## barium nickelate (#186), (101̄0)-plane biaxial strain: +1%
r²SCAN results
volume per atom: 13 Å³/atom
experiment: unstrained BaNiO3 (P63mc): volume = 13.20 Å³/atom (diffraction)

## Ag2NbAsO6 (P-1)
PBEsol results
volume per atom: 14 Å³/atom

## β-Ti3Au (Pm-3n)
r²SCAN results
volume per atom: 16 Å³/atom
experiment: volume = 16.54 Å³/atom (diffraction)

## gallium arsenide (#136), (001)-plane biaxial strain: +1.2%
GFN1-xTB (tight binding) results
volume per atom: 26 Å³/atom
experiment: unstrained GaAs (F-43m): volume = 22.59 Å³/atom (diffraction)

## PdCuZnAl (#99)
r²SCAN results
volume per atom: 13 Å³/atom

## ScCu₂Sn₃ (#191)
HSE06 results
volume per atom: 22 Å³/atom

## TiNbWAl (#99), at 5 gigapascals
revTPSS results
volume per atom: 16 Å³/atom

## CsRbH₂Te₂ (#11), superlattice with 2/2 periodicity
r2SCAN+D3(BJ)-ATM results
volume per atom: 37 Å³/atom

## PbSbO₂Br (#63)
r²SCAN results
volume per atom: 20 Å³/atom

## Ta₅Ni (#10)
HSE06 results
volume per atom: 17 Å³/atom

## As₂Te₂Se (#14)
r²SCAN results
volume per atom: 31 Å³/atom

## Li₂Ga₂SeSTe₂ (#1)
LDA results
volume per atom: 24 Å³/atom

## MgBi₂Te₄ (#166)
BEEF-vdW results
volume per atom: 35 Å³/atom

## MgZr₃Al (#63)
r²SCAN results
volume per atom: 21 Å³/atom

## tetragonal molybdenum dioxide
MACE-MPA-0 (machine-learned potential) results
volume per atom: 12 Å³/atom
experiment: volume = 11.02 Å³/atom (diffraction)

## niobium phosphide (#109)
r²SCAN results
volume per atom: 16 Å³/atom

## Ti₂Ta₂AlC₃ MAX phase
r²SCAN results
volume per atom: 12 Å³/atom

## CoAuSnSe₃ (#63)
r²SCAN results
volume per atom: 22 Å³/atom

## Ti2Ni9Zn (P4/mmm)
r²SCAN results
volume per atom: 11 Å³/atom

## Ge3SiC (Cm)
r²SCAN results
volume per atom: 17 Å³/atom

## Mg₄Sn₃GeSb₈ (#1)
r²SCAN results
volume per atom: 34 Å³/atom

## Mg₃CuGa₁₂ (#123)
r²SCAN results
volume per atom: 17 Å³/atom

## RbNaOsO₄ (#82)
MACE-MPA-0 (machine-learned potential) results
volume per atom: 22 Å³/atom

## Mg₄Ir₂InSn (#187)
r²SCAN results
volume per atom: 19 Å³/atom

## Al₂BP₂As (#119), (001)-plane biaxial strain: -1.6%
r²SCAN results
volume per atom: 18 Å³/atom

## AgGe₂Te₃ (#71)
r2SCAN+rVV10 results
volume per atom: 25 Å³/atom

## samarium iodate (#14)
r²SCAN results
volume per atom: 16 Å³/atom

## Rb₃PaU₂Te₆ (#12)
r2SCAN+rVV10 results
volume per atom: 38 Å³/atom

## Ag₁₀Si₄O₁₃ (#2)
r²SCAN results
volume per atom: 14 Å³/atom
experiment: volume = 13.58 Å³/atom (diffraction)

## BaAuIn₂ (#63)
r²SCAN results
volume per atom: 29 Å³/atom

## Hf₂ZrO (#9)
PBEsol results
volume per atom: 17 Å³/atom

## Mg₄HgSe₂Te₃ (#44)
PBEsol results
volume per atom: 30 Å³/atom